Simulation summary

## TiAlN₂ (001) [rock salt (100)]/SrCaSi (001) interface
r2SCAN+rVV10 results
remark: this method failed a lab check: work of separation
separation work: 0.89 J/m2

## Y₁₂Al₃O₅ (yttrium aluminum oxide) (Ia3̄d, #230), (1 1 0) surface
DFT (r2SCAN) results
remark: on (110), with the saddle 0.11 eV below the gas
Ea(H₂(g) dissociative adsorption, r2SCAN): 0 eV

## InSnSe₃ (indium tin selenide) (P1̄, #2)
r2SCAN+rVV10 results
bulk elastic modulus: 28 GPa

## AgHg₂I₅ (silver mercury iodide) (P1, #1)
r2SCAN+rVV10 results
convex hull distance ΔE_hull: 36 meV atom⁻¹
energy of cohesion: 1.77 eV atom⁻¹
theoretical density: 6.15 g cm⁻³
E_form (SOC): -0.275 eV atom⁻¹

## K₄ZnW₃O₁₂ (potassium zinc tungsten oxide) (P1̄, #2)
DFT (r2SCAN) results
ΔHf: -2.31 eV atom⁻¹

## WMoSe₄ (tungsten molybdenum selenide) (Amm2, #38)
HSE06+D3 results
relative energy vs. the P6̄m2 ordering with 0% heteroatomic pairs: -1.876 meV atom⁻¹

## Rb₃NbSe₄ (rubidium niobium selenide) (I4̄3m, #217)
r2SCAN+rVV10 shifted to the HSE06 gap results
n(0): 2.16
ion-clamped dielectric constant: 4.67
refractive index n (λ = 589 nm): 2.36
threshold energy for direct absorption of 1 per micrometer: 2.61 eV
theoretical blueshift of the absorption onset from the bandgap: 0.00 eV
threshold energy for direct absorption of 10 per micrometer: 2.94 eV

## La₂Mo₂O₉ (lanthanum molybdenum oxide) (P1, #1), holes
HSE06 + spin-orbit coupling results
remark: The holes are so heavy that they may hop rather than move in bands, which the calculation assumes
maximum S²σ/τ at 300 K: 8.6 ×10¹⁰ W/(m K² s)
maximum S²σ/τ at 600 K: 10 ×10¹⁰ W/(m K² s)
maximum S²σ/τ at 900 K: 9.6 ×10¹⁰ W/(m K² s)

## HgVO₃ (mercury vanadium oxide) (P1̄, #2), (0 0 1) surface
r2SCAN+rVV10 results
specific surface energy: 0.95 J/m2

## K₂CoCl₄ (potassium cobalt chloride) (P2₁/c, #14)
hybrid DFT (HSE06) results
ion-clamped dielectric constant: 2.54
index of refraction (n): 1.59
n_max − n_min: 0.006
below-bandgap Fresnel reflectance: 0.052
electronic polarizability αe: 15.5 Å³ per formula unit

## La₈Ga₂Sb (lanthanum gallium antimonide) (C2/m, #12)
DFT (r2SCAN) results
imaginary dielectric function ε2 (interband only) at 0.5 eV: 80
imaginary dielectric function ε2 (interband only) at 0.75 eV: 59
imaginary dielectric function ε2 (interband only) at 1 eV: 46
imaginary dielectric function ε2 (interband only) at 1.25 eV: 39
imaginary dielectric function ε2 (interband only) at 1.5 eV: 34
imaginary dielectric function ε2 (interband only) at 2 eV: 23

## Cu2O(SeO3) (P21/c)
r2SCAN+U results
magnetic moment: 0.00 μB per atom
measured: Cu2O(SeO3) (P213): net moment = 0.143 μB/atom (at 2 K, by SQUID magnetometry, on a single crystal)

## Pd-Ag-Au compound PdAg₈Au₃ (P2/m, #10)
DFT (r2SCAN) results
mean imaginary dielectric constant ε₂ due to interband transitions at wavelengths of 800 to 2500 nm: 25

## GaAlCr₂O₆ (gallium aluminum chromium oxide) (R3, #146)
r2SCAN+U results
rms displacement of Ga along c at 298 K: 0.060 Å
r.m.s. amplitude of thermal vibration of Ga transverse to the c-axis at T = 298 K: 0.056 Å
rms displacement of Al along c at 298 K: 0.059 Å
r.m.s. amplitude of thermal vibration of Al transverse to the c-axis at T = 298 K: 0.056 Å
rms displacement of Cr along c at 298 K: 0.052 Å
r.m.s. amplitude of thermal vibration of Cr transverse to the c-axis at T = 298 K: 0.050 Å

## GaAlAs₂ (gallium aluminum arsenide) (P3m1, #156), (112̄0) surface
r2SCAN+rVV10 results
specific surface energy: 0.84 J/m2

## BaZnO₂ (barium zinc oxide) (P3₁21, #152)
DFT (r2SCAN) results
shear modulus of elasticity: 36.4 GPa
Young's modulus: 96.5 GPa
Poisson's ratio ν: 0.33
theoretical density: 5.80 g cm⁻³
incompressibility K: 92.9 GPa
universal anisotropy index A^U: 0.08

## zinc silicon arsenide (100) on AlGaAs₂ (001) [zincblende (100)], lattice match 4
r2SCAN+rVV10 with HSE06 band edges results
remark: not checked against measurements
VBM of ZnSiAs₂ relative to AlGaAs₂: 0.16 eV
CBM of ZnSiAs₂ relative to AlGaAs₂: 0.10 eV

## CuBe₂GaTe₄ (copper beryllium gallium telluride) (I4̄2m, #121)
r2SCAN+rVV10 results
principal EFG component Vzz at the Cu site: -0.169 ×10²¹ V/m²
electric field gradient asymmetry η at the copper nucleus: 0.00
absolute value of the nuclear quadrupole coupling constant of copper: 0.898 MHz
highest-frequency Cu NQR line: 0.449 MHz
principal EFG component Vzz at the Be site: 0.062 ×10²¹ V/m²
electric field gradient asymmetry η at the beryllium nucleus: 0.00

## K3NaSiCN4 (Cm)
PET-OMat-S (machine-learned potential) results
ΔHf: -0.33 eV atom⁻¹

## Ba2SrYSe4 (P2/m)
r2SCAN+rVV10 results
product of resistivity and electron mean free path along the least favourable axis: 37.8 ×10⁻¹⁶ Ω m²

## Pd-Au-In compound Pd₂AuIn (Fm3̄m, #225)
DFT (r2SCAN) results
remark: elastically unstable
stiffness matrix element C11: 145 GPa
stiffness matrix element C12: 159 GPa
stiffness matrix element C44: 71.6 GPa

## Ba2CrNpO6 (Fm-3m)
r2SCAN+U results
Cr local moment: 2.45 μ_B
Np local moment: -1.78 μ_B

## Al₅As₃Se₃ (Pmm2, #25)
DFT (r2SCAN) results
εs: 9.1

## Cs2Na2ZrS3Se (P1), on the lattice of Cs2Ag2ZrS3Se
DFT-PBEsol results
εs: 7.6

## Zr-Pt-Ga compound ZrPt₅Ga (P4/mmm, #123)
DFT (r2SCAN) results
bulk elastic modulus: 212 GPa

## ZnCoSnO4 (Imma)
r2SCAN+U results
electron effective mass mn* (density of states): 0.27 m_0
effective DOS Nc (T = 300 K): 3.5e+18 per cm³
CB1–CB2 separation within the CBM spin channel: 1.98 eV
hole effective mass mh*: 2.1 m_0
hole density-of-states effective mass: 4.0 m_0
effective valence band density of states (300 K): 2e+20 per cm³

## Li₅Si₂As₄ (C2/m, #12)
DFT (r2SCAN) results
average QTAIM charge of Li: 0.88 e
average QTAIM charge of Si: 0.99 e
average QTAIM charge of As: -1.59 e

## C₂₂H₁₆F₆O₂S₂ (P1̄, #2)
r2SCAN+rVV10 shifted to the HSE06 gap results
n(0): 1.81
ion-clamped dielectric constant: 3.27
refractive index n (λ = 589 nm): 1.90
long-wavelength birefringence: 0.469
birefringence (λ = 589 nm): 0.617
Vd: 9.1

## amorphous Hf2Si2O5N2, N on O's site, mean over sites
DFT (r2SCAN) results
remark: the same calculation in HSE06 failed its lab check in oxides; a learned potential made the glass
(+/0) charge transition level above the VBM: 0.56 eV
(0/-) charge transition level above the VBM: 0.57 eV
(+/-) charge transition level above the VBM: 0.56 eV

## SmSF (P4/nmm, #129)
r2SCAN shifted to the HSE06 gap results
remark: 4f levels left out
theoretical blueshift of the absorption onset from the bandgap: 0.46 eV
threshold energy for direct absorption of 10 per micrometer: 4.59 eV
α_direct at λ = 589 nm: 0.00 per μm
ideal solar cell efficiency for a 0.5 μm thick absorber with direct absorption only: 10.1 %

## Y-Pd-In compound YPdIn (P6̄2m, #189)
DFT (r2SCAN) results
Tc using a Morel–Anderson pseudopotential μ* of 0.10: 5.2 K
Tc using a Morel–Anderson pseudopotential μ* of 0.16: 2.8 K

## Fr2NaCmF6 (Fm-3m)
DFT (r2SCAN) results
nearest-neighbour distance d(Cm–F): 2.28 Å
distance between the nearest sodium and fluorine atoms: 2.35 Å
distance between the nearest francium and fluorine atoms: 3.27 Å